First-principles data

Calculations on Ag$_{2}$Ga$_{2}$Te$_{3}$Se (11-1) (C2) (terminated by Te over AgGa, from the bulk band edges) with r2SCAN+rVV10 yield an E$_{vac}$ − E$_{VBM}$ of 5.27 eV.
With r2SCAN+rVV10, we obtain for Ge$_{2}$SeS (110) (Pmc2$_{1}$) (terminated by SeS over Ge, from the bulk band edges) an E$_{vac}$ − E$_{VBM}$ of 5.47 eV. In the lab, Ge2SeS (alloy, Pnma) shows a surface ionisation energy of 5.6 eV (XPS).
Calculations on a (001) slab of WO$_{3}$ (tungsten trioxide) (P2$_{1}$/c) with r²SCAN yield an E$_{vac}$ − E$_{VBM}$ of 8.12 eV.
Calculations on a freestanding sheet of Pb$_{2}$Bi$_{2}$S$_{5}$ with rev-vdW-DF2 yield an E$_{vac}$ − E$_{VBM}$ of 6.37 eV.
With r²SCAN, we obtain for Ba$_{2}$Cu$_{2}$O$_{3}$ (001) (C2/m) (terminated by O over Ba, from the bulk band edges) (remark: The ionisation energy lies outside the usual range, so it may be wrong) an E$_{vac}$ − E$_{VBM}$ of 1.28 eV.
With r²SCAN, we obtain for BaF$_{3}$ (010) (Pmmn) (terminated by F over BaF, from the bulk band edges) an E$_{vac}$ − E$_{VBM}$ of 8.14 eV.
With GGA-PBEsol, we obtain for the (010) surface of SnZrS3 (Pnma) (7.4 Å film) an E$_{vac}$ − E$_{VBM}$ of 5.90 eV.
Calculations on CaLaAl$_{3}$O$_{7}$ (001) (P2$_{1}$) (terminated by O over LaAlO, from the bulk band edges) with HSE yield an E$_{vac}$ − E$_{VBM}$ of 7.89 eV.
With HSE, we obtain for the (111) surface of Cu3GaAl2Se6 (C2) (ending in 3 Se over Ga2Al, 3 Se and 3 Al, from the bulk band edges) an E$_{vac}$ − E$_{VBM}$ of 5.86 eV.
With HSE, we obtain for the (100) surface of Zr3N4 (Pnma) (ending in ZrN over N, from the bulk band edges) an E$_{vac}$ − E$_{VBM}$ of 5.17 eV.
With DFT-LDA, we obtain for Cs$_{2}$AgAuTe$_{2}$ (11-20) (P-6m2) (7.1 Å film) an E$_{vac}$ − E$_{VBM}$ of 4.00 eV.
With HSE, we obtain for the (010) surface of thortveitite (Sc2Si2O7) (C2/m) (ending in Sc over 2 O, from the bulk band edges) an E$_{vac}$ − E$_{VBM}$ of 7.33 eV.